Simulation summary

Within DFT (r2SCAN), Ti2Nb3Sn2 [C2/m] is found to have a volume of 18.6 Å³ per atom. Within DFT (r2SCAN), SnMo2Se4Te2 [Cm] is found to have a density of states within about 0.2 eV of the Fermi level of 0.296 states/eV per atom. Within DFT (r2SCAN), Y2PtZn [P2_1/m] is found to have a shear modulus of 23.8 GPa, a Young's modulus of 65.1 GPa, a Poisson ratio of 0.37, a density of 8.04 g/cm³, a hydrostatic bulk modulus of 80.2 GPa and a universal anisotropy index of 1.2. Within DFT (PBEsol), Co7H [R-3m] is found to have a net magnetic moment of 1.33 μB per atom. Within DFT (r2SCAN), Hf2CoAs2 [P6_3/mmc] is found to have a formation energy of -0.87 eV per atom. La2Zn2O2Te2Se [I-4m2] was studied in evGW0 from r2SCAN, where its least direct gap by evGW0 equals 3.44 eV. Within r2SCAN+rVV10 shifted to the HSE06 gap, SrZrBr6 [C2/m] is found to have a refractive index at long wavelengths of 1.95, an electronic permittivity of 3.80, a refractive index at 589 nm of 2.03, a birefringence at long wavelengths of 0.033, a birefringence at 589 nm of 0.042 and a Abbe number of 16. HfAg5 [C2/m] was studied in DFT (r2SCAN), where its shear modulus equals 30.3 GPa, its Young's modulus equals 83.5 GPa, its Poisson ratio equals 0.38, its density equals 11.1 g/cm³, its hydrostatic bulk modulus equals 110 GPa and its universal anisotropy index equals 5.1. Within r2SCAN with spin–orbit coupling, n-type carriers in SrGa2P2 [R-3m] (remark: The undoped crystal's own electrons and holes change the coefficient by 10 μV/K or more up to 10¹⁹ per cm³ at 600 K and up to 10¹⁹ at 900 K, and the second set's often at heavier doping and lower temperature too. Those values hang on the gap, and on giving electrons and holes the same relaxation time. r2SCAN usually makes a gap too narrow. HSE06 gives these bands a gap of 0.56 eV) is found to have a Seebeck coefficient at 300 K (doping 1e+18 per cm³) of -525 μV/K, a Seebeck coefficient at 300 K (doping 1e+19 per cm³) of -331 μV/K, a Seebeck coefficient at 300 K (doping 1e+20 per cm³) of -150 μV/K and a Seebeck coefficient at 300 K (doping 1e+21 per cm³) of -40 μV/K. Within hybrid DFT (HSE06), Zn3Ta14S24 [P1] is found to have a computed band gap of 0.08 eV. Within r2SCAN0, Li2In2SiS6 [Cc] is found to have a formation energy of -1.11 eV per atom. K2NiO2 [I4/mmm] was studied in LDA+U, where its volume equals 18.1 Å³ per atom. In experiments on it, the volume is 20.06 Å³/atom (diffraction). Within DFT (r2SCAN), W5Be2Si [I4/mcm] is found to have a volume of 13.2 Å³ per atom. Zr2Fe3Ni [P6_3/mmc] was studied in DFT (r2SCAN), where its absorption of a small sphere in water (400 to 700 nm) equals 12 μm²/μm³ and its absorption of a small sphere in water (700 to 1350 nm) equals 3.2 μm²/μm³. 4H-SnSe2 was studied in r2SCAN+rVV10, where its mean Bader basin volume (Sn) equals 16.7 Å³ and its mean Bader basin volume (Se) equals 31.1 Å³. Al substituting for V in SrVSi2O7 [P21/m] (1 in 4) was studied in DFT (PBEsol) (remark: doubtful: it relaxed to a cell whose proportions differ from the given one's by over 8%), where its net spin moment of the cell equals 2 μB and its largest spin moment on one atom equals 0.506 μB. W2O5 [C2/c] (-3% biaxial strain in the (001) plane, other dimensions held) was studied in DFT (r2SCAN), where its density of states within about 0.4 eV of the Fermi level equals 0.373 states/eV per atom, its energy relative to the unstrained cell equals 32.04 meV/atom and its mean in-plane stress, positive in tension equals -15.23 GPa. MgGaMoO4 [Imma] was studied in r2SCAN+U, where its mean Bader basin volume (Mg) equals 4.5 Å³, its mean Bader basin volume (Ga) equals 8.9 Å³, its mean Bader basin volume (Mo) equals 11.8 Å³ and its mean Bader basin volume (O) equals 12.9 Å³. Within r2SCAN+rVV10, C8H6Br4 [P21/c] is found to have a volume of 14.1 Å³ per atom. In experiments on it, the volume is 14.36 Å³/atom (100 K, diffraction). ThTeS [P4/nmm] was studied in DFT (r2SCAN), where its energy of the cheapest swap of two unlike atoms equals 7.90 eV. Within hybrid DFT (HSE06), Ge3TeSe2 [P2_1/m] is found to have a computed band gap of 0.47 eV. Within DFT (r2SCAN), CaRh2GeSi [P4/nmm] is found to have a nearest neighbours (Rh–Si) of 2.36 Å, a nearest neighbours (Rh–Ge) of 2.49 Å and a nearest neighbours (Ca–Rh) of 3.16 Å. Ce2SeF4 [R-3m] was studied in r2SCAN+U, where its shear modulus equals 44.5 GPa, its Young's modulus equals 116 GPa, its Poisson ratio equals 0.31, its density equals 6.29 g/cm³, its hydrostatic bulk modulus equals 99.8 GPa and its universal anisotropy index equals 0.58. Within hybrid DFT (HSE06), Sn on Hf's site next to interstitial F in monoclinic HfO2 [P21/c] (remark: Sn_Hf–F_i can rearrange into a lower defect; shallow levels aren't counted) is found to have a lowest stable charge of -3 e. C4H6ClCuN10 [P2/c] was studied in r2SCAN with spin–orbit coupling (remark: The undoped crystal's own electrons and holes change the coefficient by 10 μV/K or more up to 10¹⁸ per cm³ at 300 K, up to 10²⁰ at 600 K and up to 10²⁰ at 900 K, and the second set's often at heavier doping and lower temperature too. Those values hang on the gap, and on giving electrons and holes the same relaxation time. r2SCAN usually makes a gap too narrow. HSE06 gives these bands a gap of 1.34 eV; The holes are so heavy that they may hop rather than move in bands, which the calculation assumes), where its undoped conductivity over relaxation time (third, 300 K) equals 5e-05 ×10¹⁸ per Ω m s, its undoped conductivity over relaxation time (third, 600 K) equals 0.0047 ×10¹⁸ per Ω m s and its undoped conductivity over relaxation time (third, 900 K) equals 0.023 ×10¹⁸ per Ω m s. Within DFT (r2SCAN), Pd6Cu5P [Immm] is found to have a permittivity at 633 nm (ε1) of -8.4 and a permittivity at 633 nm (ε2) of 18. Within DFT (PBEsol), TlInRuH6 [P312] is found to have an elastic Debye temperature of 248.9 K. Sr2Cd2In6O12Te [Fmm2] was studied in SevenNet-0 (machine-learned potential), where its volume equals 22.4 Å³ per atom. Sc8P3OS4 [R-3m] was studied in DFT (r2SCAN), where its plasma frequency equals 3.74 eV, its rms Fermi velocity equals 4.85 ×10⁵ m/s, its resistivity times mean free path equals 18.4 ×10⁻¹⁶ Ω m², its lowest plasma frequency equals 3.27 eV, its highest plasma frequency equals 3.96 eV and its resistivity times mean free path along best axis equals 16.7 ×10⁻¹⁶ Ω m². Within r2SCAN+rVV10, BaZrSb2 [R-3m] is found to have a quadrupole coupling size (Zr) of 10.0 MHz, a highest NQR line (Zr) of 3.00 MHz, a field gradient Vzz (Sb) of -2.73 ×10²¹ V/m², a field gradient's asymmetry (Sb) of 0.00, a quadrupole coupling size (Sb) of 35.8 MHz and a highest NQR line (Sb) of 10.7 MHz. Within DFT (r2SCAN), melt-quenched amorphous 50.9Al2O3-30.9Y2O3-18.2SiO2 (mol%) (remark: a learned potential made the glass) is found to have a formation energy of -3.346 eV/atom. LaMgPt2Ge2 [P-3m1] was studied in DFT (r2SCAN), where its states at Fermi level with spin-orbit coupling equals 0.45 per eV per atom.